{"compound": "L12 TiZn3", "space_group": "Pm-3m", "method": "r2SCAN", "elastic tensor component C11 [GPa]": 134, "elastic tensor component C12 [GPa]": 101, "elastic tensor component C44 [GPa]": 85.9}
{"compound": "Sn₃CuO₄", "system": "two-dimensional structure", "method": "PBEsol", "DOS within ~0.4 eV of EF [states/eV per atom]": 0.133}
{"compound": "PdSe₆Br₂", "space_group": "P1̄", "system": "negative charge carriers (e⁻)", "method": "HSE06 with spin–orbit coupling", "S (300 K, doping 1e+18 cm⁻³) [μV K⁻¹]": -641, "S (300 K, doping 1e+19 cm⁻³) [μV K⁻¹]": -442, "S (300 K, doping 1e+20 cm⁻³) [μV K⁻¹]": -248, "S (300 K, doping 1e+21 cm⁻³) [μV K⁻¹]": -84}
{"compound": "CaFe5O7", "space_group": "Cmcm", "system": "(001) surface, ending in O over Fe and, on the other side, ending in Fe over O", "method": "r2SCAN+U", "mean surface excess energy per unit area [J/m²]": 1.22, "energy separation of unfilled surface states below the conduction-band bottom [eV]": 0.17, "directionally averaged mean tensile surface stress f [N/m]": -0.9}
{"compound": "Ti3P-type Ta₃Si", "system": "(1 0 0) surface plane, Ta-terminated, with Si and Ta beneath", "method": "r2SCAN", "γ_surf [J/m²]": 2.91}
{"compound": "amorphous Sn–O (33.3 at.% Sn and 66.7 at.% O)", "system": "Al substituting for Sn, mean over sites", "method": "r2SCAN", "remark": "the same calculation in HSE06 failed its lab check; a learned potential made the glass", "E(0/1−) - E_VBM [eV]": 0.26}
{"compound": "cotunnite-type BaBrCl", "method": "r2SCAN+rVV10", "u_rms(Ba) along a at 298 K [Å]": 0.153, "√⟨u_b²⟩ of Ba at 298 K [Å]": 0.149, "rms displacement of Ba along c at 298 K [Å]": 0.151, "u_rms(Br) along a at 298 K [Å]": 0.163, "√⟨u_b²⟩ of Br at 298 K [Å]": 0.147, "rms displacement of Br along c at 298 K [Å]": 0.141}
{"compound": "CaMnO₃", "space_group": "Cmcm", "method": "r2SCAN+U", "E_form [eV atom⁻¹]": -2.51, "measured": "CaMnO3 (Pnma): formation enthalpy = -1238 kJ/mol (powder)"}
{"compound": "AgZnGaF6", "space_group": "P-31c", "method": "r2SCAN", "E_form [eV atom⁻¹]": -2.41}
{"compound": "P42/nmc HfO2(001) on Pmc21 InGaN2(100) [wurtzite (11-20)]", "method": "r2SCAN+rVV10", "work per unit area to separate the interface into two free surfaces [J/m²]": 1.81, "minimum atom–atom distance between film and substrate [Å]": 1.87, "interface dipole potential step ΔV [eV]": 0.48}
{"compound": "Lu(OH)₂Cl", "space_group": "P2₁/m", "method": "r2SCAN+rVV10 shifted to the HSE06 gap", "index of refraction at 589 nm approximately perpendicular to the bc-plane": 1.81, "refractive index nb at 589 nm": 1.87, "index of refraction at 589 nm for light polarized 6° from the c-axis": 1.88}
{"compound": "monoclinic NiWO₄", "system": "As substituting for W, 12.5% As", "method": "r2SCAN", "remark": "not the ground state; doubtful", "M_tot per cell [μB]": 17}
{"compound": "Zr2NbB6", "space_group": "P6/mmm", "method": "r2SCAN", "optical reflectivity R at 450 nm [%]": 48, "optical reflectivity R at 550 nm [%]": 47, "optical reflectivity R at 633 nm [%]": 48, "optical reflectivity R at 650 nm [%]": 47}
{"compound": "InAlAs₂", "space_group": "R3m", "system": "hole carriers", "method": "HSE06 with spin–orbit coupling", "peak thermoelectric power factor per relaxation time at room temperature [×10¹⁰ W/(m K² s)]": 5.8, "peak thermoelectric power factor per relaxation time at 600 K [×10¹⁰ W/(m K² s)]": 20, "peak thermoelectric power factor per relaxation time at 900 K [×10¹⁰ W/(m K² s)]": 39}
{"compound": "R-3m PtCoO2(0001) on P-6m2 InSe(0001)", "method": "r2SCAN+rVV10", "minimum atom–atom distance between film and substrate [Å]": 2.39, "interface dipole potential step ΔV [eV]": 0.969}
{"compound": "WMoNi4", "space_group": "Pmmm", "method": "r2SCAN", "N(EF) [per eV per atom]": 0.63}
{"compound": "Cd₂SnSeTe₂", "space_group": "Immm", "method": "PBEsol", "lowest q = 0 optical phonon frequency ν_opt (minus sign if imaginary) [1/cm]": 50.24}
{"compound": "P4̄2₁c Pd₄S (110) deposited on Pbcm PbO (100)", "method": "r2SCAN+rVV10 with HSE06 band edges", "remark": "this method failed a lab check: a barrier's change between two metals on one substrate", "n-SBH [eV]": 0.96, "p-SBH [eV]": 1.94}
{"compound": "GdVO₄", "space_group": "I4₁/amd", "method": "r2SCAN", "shear modulus of elasticity [GPa]": 49, "elastic modulus [GPa]": 130}
{"compound": "NaTeO2Cl", "space_group": "P21/m", "method": "r2SCAN", "ΔE(VB1–VB2) [eV]": 0.40}
{"compound": "Mg₃Pt₄Si₂", "space_group": "C2/m", "method": "r2SCAN", "ε2^inter(3 eV)": 9.4, "ε2^inter(5 eV)": 5.9}
{"compound": "BaCu₂Zn₅", "space_group": "Immm", "method": "r2SCAN", "ρλ along the worst axis [×10⁻¹⁶ Ω m²]": 15.7}
{"compound": "Cd6Zn2Se5Te3", "space_group": "P3m1", "method": "Stillinger-Weber (force field)", "bulk modulus B0 [GPa]": 51}
{"compound": "Zr6CSb", "space_group": "R-3", "method": "MACE-MPA-0 (machine-learned potential)", "lowest q = 0 optical phonon frequency ν_opt (minus sign if imaginary) [1/cm]": 56.66}
{"compound": "I4/mmm MoSi₂ (001) deposited on R3̄m NaHF₂ (011̄2)", "method": "r2SCAN+rVV10 with HSE06 band edges", "remark": "this method failed a lab check: a barrier's change between two metals on one substrate", "n-SBH [eV]": 2.64, "p-SBH [eV]": 6.77}
{"compound": "Cs₂Rb₂ZnBi₂", "space_group": "R3̄m", "method": "r2SCAN+rVV10", "F_vib(50 K) [meV atom⁻¹]": 8, "F_vib(100 K) [meV atom⁻¹]": -6, "F_vib(200 K) [meV atom⁻¹]": -50, "F_vib(298 K) [meV atom⁻¹]": -106, "F_vib(600 K) [meV atom⁻¹]": -322, "F_vib(1000 K) [meV atom⁻¹]": -669}
{"compound": "AlTaO₄", "space_group": "C2/m", "system": "2p3/2 core orbital of aluminum", "method": "HSE06", "binding energy EB (E_VBM = 0) [eV]": 70.70}
{"compound": "TaCo₄Ti₅", "space_group": "P4/mmm", "method": "AM05", "DOS within ~0.2 eV of EF [states/eV per atom]": 1.116}
{"compound": "F-43m AlAs(110) on R-3m NiBr2(0001)", "method": "r2SCAN+rVV10 with HSE06 band edges", "barrier height for holes going from AlAs to NiBr₂ [eV]": 1.37, "barrier height for electrons going from NiBr₂ to AlAs [eV]": 0.07}
{"compound": "Sr₃Pt₈Ga", "space_group": "R3m", "method": "r2SCAN", "N(EF) [per eV per atom]": 0.36}
{"compound": "Sr₂NiB₁₀", "space_group": "Pbam", "method": "r2SCAN", "N(EF) [per eV per atom]": 0.063}
{"compound": "La₂Ti₃O₉", "space_group": "P1̄", "system": "hole carriers", "method": "HSE06 with spin–orbit coupling", "S (600 K, doping 1e+18 cm⁻³) [μV K⁻¹]": 751, "S (600 K, doping 1e+19 cm⁻³) [μV K⁻¹]": 552, "S (600 K, doping 1e+20 cm⁻³) [μV K⁻¹]": 354, "S (600 K, doping 1e+21 cm⁻³) [μV K⁻¹]": 160}